DFT results

r2SCAN+rVV10 gives a random solid solution of (Bi₀.₉₅₈₅V₀.₀₄₁₅)₂Te₃ (R3̄m) an average magnitude of the local V spin moment (atomic spheres) of 2.09 μB.
DFT-r2SCAN gives Ti₃VC₃ (titanium vanadium carbide) (Cmcm) a principal component of the electric field gradient at the vanadium site of -9.64 ×10²¹ V/m², a η of the EFG at V of 0.73, an unsigned quadrupole coupling constant (QCC) of V of 12.1 MHz and a V NQR frequency ν_NQR (highest line) of 2.45 MHz.
DFT (LDA) gives the point defect P_Al× (site 5 of 5) in GaAl₅P₃As₃ (Pmm2) (24-atom cell, from the pure elements) (remark: doubtful: it includes the strain energy of another functional's geometry) a formation energy E_f of 2.71 eV.
DFT-r2SCAN gives FeAl (iron monoaluminide) (P4/mmm) a volume of 12.6 Å3/atom. Measurements on FeAl (Pm-3m) find a volume of 12.32 Å³/atom (diffraction).
BEEF-vdW gives the point defect Fe_Co in W-Ir-Co compound W₂IrCo (P4/mmm) (1 in 8) (remark: doubtful: it includes the strain energy of another functional's geometry) a ΔE_sub of 0.29 eV.
r2SCAN+U predicts that Mg₁₄CoVO₁₆ (magnesium cobalt vanadium oxide) (P4/mmm) (at 600 K) has a phonon frequency below which 50% of the heat is carried of 100 cm⁻¹ and a phonon frequency below which 90% of the heat is carried of 325 cm⁻¹.
DFT-r2SCAN gives Ta5Pd (P-1) a length of lattice vector a of 3.349 Å, a unit-cell edge length b of 5.432 Å, a unit-cell parameter c of 6.399 Å, a density of 16.01 g/cm³, an average nearest-neighbor distance of 2.816 Å and an average distance between Pd and its 14 nearest neighbours of 3.024 Å.
DFT-PBEsol predicts that SnGeSiO6 (P312) (-4.5% biaxial strain in the (0001) plane, other dimensions held) has a wavenumber of the lowest-lying optical phonon at the Brillouin zone centre (negative if imaginary) of 201.7 cm⁻¹, a ⟨ε∞⟩ of 3.905, an orientationally averaged refractive index in the long-wavelength limit of 1.976 and an optical birefringence (extraordinary minus ordinary) of -0.010.